Computed values

Experimentally, Cd3Nb (Pm-3m) has a volume of 18.72 Å³/atom (diffraction). At the optPBE-vdW level, Cd₃Nb (space group Pm3̄m) shows a volume of 20.2 Å³/atom.
At the DFT (r2SCAN) level, ZrNb3B4 (space group Pmm2) shows a mean Bader charge (Zr) of 1.48 e, a mean Bader charge (Nb) of 1.00 e and a mean Bader charge (B) of -1.12 e.
According to r²SCAN+U, UKRb₂O₄ (space group C2/m) has a mean Bader basin volume (Rb) of 24.8 Å³, a mean Bader basin volume (K) of 18.4 Å³, a mean Bader basin volume (U) of 16.3 Å³ and a mean Bader basin volume (O) of 16.1 Å³.
According to DFT (r2SCAN), chalcopyrite-type SnZnP₂ has a net magnetic moment of 0.00 μB/atom.
According to DFT (r2SCAN), Y3Zn4Al2 (space group C2/m) has an elastic constant (C46) of -2.6 GPa.
According to r²SCAN shifted to the HSE06 gap, ZnCdHgF₆ (space group P3̄1c) has a refractive index at long wavelengths of 1.60, an electronic permittivity of 2.57, a refractive index at 589 nm of 1.62, a birefringence at long wavelengths of 0.043, a birefringence at 589 nm of 0.046 and a Abbe number of 46.
According to DFT (r2SCAN), BiPd₆Fe (space group P4/mmm) has a nearest neighbours (Fe–Pd) of 2.71 Å, a nearest neighbours (Pd–Pd) of 2.71 Å and a nearest neighbours (Pd–Bi) of 2.82 Å.
At the r²SCAN+rVV10 level, CoY₆Sb₂ (space group P6̄2m) shows an elastic constant (C11) of 101 GPa, an elastic constant (C12) of 57.8 GPa, an elastic constant (C13) of 42.3 GPa, an elastic constant (C33) of 96.2 GPa and an elastic constant (C44) of 49.1 GPa.
According to DFT (r2SCAN), Zn₅Ni₄La₂ (130) (space group Fmmm) (NM calculation) has a surface energy of 1.19 J/m2.
According to r²SCAN+rVV10, HgSrBaSb₂ (space group Cmc2₁) has a distance to the next valence band of 0.00 eV.
According to DFT (r2SCAN), γ2-Al₈Mn₅ (at a temperature of 600 K) has a median free path (heat carriers) of 13 nm, a median speed (heat carriers) of 3.7 km/s and a median lifetime (heat carriers) of 2.8 ps.
At the DFT (r2SCAN) level, VTi₃Sr₄N₈ (space group P4mm) shows a bulk modulus of 131 GPa.